Simulation summary

Calculations on IrAl2 (P4/mmm) with r2SCAN yield a ρph(300 K) in the ab plane of 6.633 uOhm cm, a phonon resistivity ρph parallel to c at T = 300 K of 13.46 uOhm cm, an electron-phonon interaction constant lambda of 0.437 and an electronic MFP λe (T = 300 K) of 18.14 nm.
With PBEsol, we obtain for TiTaCN (P3m1) (on the lattice of ZrTaCN) a ρph(300 K) in the ab plane of 52.47 uOhm cm, a phonon resistivity ρph parallel to c at T = 300 K of 28.80 uOhm cm, an electron-phonon interaction constant lambda of 0.530 and an electronic MFP λe (T = 300 K) of 5.121 nm.
With PBEsol, we obtain for Zr2AlN MAX phase a ρph(300 K) in the ab plane of 21.83 uOhm cm, a phonon resistivity ρph parallel to c at T = 300 K of 26.36 uOhm cm, an electron-phonon interaction constant lambda of 0.336 and an electronic MFP λe (T = 300 K) of 7.761 nm.
Calculations on PtCu3 (Pm-3m) (-1.2% uniaxial strain along [001]) with PBEsol (remark: doubtful) yield a ρph(300 K) in the ab plane of 3.493 uOhm cm, a phonon resistivity ρph parallel to c at T = 300 K of 3.370 uOhm cm, an electron-phonon interaction constant lambda of 0.143 and an electronic MFP λe (T = 300 K) of 28.48 nm. Experimentally, unstrained PtCu3 (Pm-3m) has a resistivity of 2.7 μΩ cm (298 K, ordered, phonon part only). Experimentally, unstrained PtCu3 (ordered L1_2, Pm-3m) has a resistivity of 2.7 μΩ cm (298 K, phonon part only, residual resistivity subtracted).
Calculations on WMo2 (I4/mmm) (lattice fixed to that of TiMo2) with PBEsol yield a ρph(300 K) in the ab plane of 5.595 uOhm cm, a phonon resistivity ρph parallel to c at T = 300 K of 5.986 uOhm cm, an electron-phonon interaction constant lambda of 0.386 and an electronic MFP λe (T = 300 K) of 13.32 nm.
With PBEsol, we obtain for Ti2AlC MAX phase (P63/mmc) (+1.5% isotropic strain within the (0001) plane) a ρph(300 K) in the ab plane of 8.899 uOhm cm, a phonon resistivity ρph parallel to c at T = 300 K of 35.08 uOhm cm, an electron-phonon interaction constant lambda of 0.156 and an electronic MFP λe (T = 300 K) of 15.25 nm. Experiment gives unstrained Ti2AlC (P63/mmc) a resistivity of 39 μΩ cm (300 K).
Calculations on hexagonal close-packed yttrium with r2SCAN yield a ρph(300 K) in the ab plane of 89.88 uOhm cm, a phonon resistivity ρph parallel to c at T = 300 K of 36.64 uOhm cm, an electron-phonon interaction constant lambda of 0.708 and an electronic MFP λe (T = 300 K) of 1.982 nm. Measurements on it find a resistivity of 72.5 μΩ cm (single crystal, in the basal plane, 298 K), a resistivity of 35 μΩ cm (hexagonal, along c) and an electron–phonon coupling constant of 0.3 (α).
With r2SCAN, we obtain for hexagonal hafnium diboride (ε_[0001] = -1.6%, uniaxial) a ρph(300 K) in the ab plane of 4.520 uOhm cm, a phonon resistivity ρph parallel to c at T = 300 K of 5.631 uOhm cm, an electron-phonon interaction constant lambda of 0.132 and an electronic MFP λe (T = 300 K) of 48.00 nm. As measured, unstrained HfB2 (P6/mmm) has a resistivity of 11 μΩ cm.
Calculations on AlB2-type scandium diboride with PBEsol yield a ρph(300 K) in the ab plane of 7.455 uOhm cm, a phonon resistivity ρph parallel to c at T = 300 K of 8.711 uOhm cm, an electron-phonon interaction constant lambda of 0.303 and an electronic MFP λe (T = 300 K) of 13.82 nm. Experimentally, it has a resistivity of 55 μΩ cm (293 K, approximate, read from a figure) and a resistivity of 15 μΩ cm (295 K).
Calculations on HfRhCoAl (P4mm) (lattice fixed to that of TiRhCoAl) with PBEsol yield a ρph(300 K) in the ab plane of 25.45 uOhm cm, a phonon resistivity ρph parallel to c at T = 300 K of 23.93 uOhm cm and an electronic MFP λe (T = 300 K) of 8.098 nm.
With r2SCAN, we obtain for AlB2-type MgB2 (P6/mmm) (+0.8% uniaxial strain along [0001]) a ρph(300 K) in the ab plane of 6.820 uOhm cm, a phonon resistivity ρph parallel to c at T = 300 K of 6.656 uOhm cm, an electron-phonon interaction constant lambda of 0.693 and an electronic MFP λe (T = 300 K) of 17.96 nm. Experimentally, unstrained MgB2 (P6/mmm) has a resistivity of 9.6 μΩ cm (polycrystal, 300 K), a resistivity of 16 μΩ cm (single crystal, 270 K, approximate) and an electron–phonon coupling constant of 0.9 (by McMillan's formula, from measured Tc and average phonon energy, mu* = 0.1 assumed).
With PBEsol, we obtain for tetragonal diplatinum silicide (+1% isotropic strain within the (001) plane) a ρph(300 K) in the ab plane of 5.069 uOhm cm, a phonon resistivity ρph parallel to c at T = 300 K of 4.068 uOhm cm, an electron-phonon interaction constant lambda of 0.289 and an electronic MFP λe (T = 300 K) of 34.47 nm. Measurements on Pt2Si (I4/mmm) find a resistivity of 35.2 μΩ cm (film, 295 K, four-point probe).
Calculations on Ta2AsP (P-6m2) with r2SCAN (remark: doubtful) yield a ρph(300 K) in the ab plane of 36.22 uOhm cm, a phonon resistivity ρph parallel to c at T = 300 K of 13.05 uOhm cm, an electron-phonon interaction constant lambda of 0.075 and an electronic MFP λe (T = 300 K) of 25.36 nm.
Calculations on Pd3Cu3Sn2 (P-6m2) (lattice fixed to that of Ni3Cu3Sn2) with PBEsol yield a ρph(300 K) in the ab plane of 9.943 uOhm cm, a phonon resistivity ρph parallel to c at T = 300 K of 4.855 uOhm cm, an electron-phonon interaction constant lambda of 0.220 and an electronic MFP λe (T = 300 K) of 14.98 nm.
Calculations on AgAl (P63/mmc) with r2SCAN yield a ρph(300 K) in the ab plane of 9.412 uOhm cm, a phonon resistivity ρph parallel to c at T = 300 K of 10.28 uOhm cm, an electron-phonon interaction constant lambda of 0.450 and an electronic MFP λe (T = 300 K) of 11.88 nm.
Calculations on B1 titanium monocarbide (-1.6% isotropic strain within the (001) plane) with PBEsol yield a ρph(300 K) in the ab plane of 10.68 uOhm cm, a phonon resistivity ρph parallel to c at T = 300 K of 12.09 uOhm cm, an electron-phonon interaction constant lambda of 0.191 and an electronic MFP λe (T = 300 K) of 24.45 nm. Measurements on unstrained TiC (Fm-3m) find a resistivity of 50 μΩ cm (293 K). Measurements on unstrained TiC (cubic (A1), Fm-3m) find a resistivity of 68 μΩ cm.
With PBEsol, we obtain for rock-salt niobium(IV) carbide (Fm-3m) (+3% isotropic strain within the (001) plane) a ρph(300 K) in the ab plane of 34.57 uOhm cm, a phonon resistivity ρph parallel to c at T = 300 K of 20.56 uOhm cm, an electron-phonon interaction constant lambda of 1.149 and an electronic MFP λe (T = 300 K) of 2.731 nm. When unstrained NbC (Fm-3m) is measured, the resistivity is 51.1 μΩ cm (298 K). When unstrained NbC (cubic, Fm-3m) is measured, the resistivity is 51 μΩ cm. When unstrained NbC (rocksalt, Fm-3m) is measured, the electron–phonon coupling constant is 0.848 (single crystal, by McMillan's formula, resistivity and susceptibility with McMillan equation).
With PBEsol, we obtain for CaRh2P2 (I4/mmm) a ρph(300 K) in the ab plane of 85.30 uOhm cm, a phonon resistivity ρph parallel to c at T = 300 K of 31.69 uOhm cm, an electron-phonon interaction constant lambda of 0.524 and an electronic MFP λe (T = 300 K) of 5.344 nm.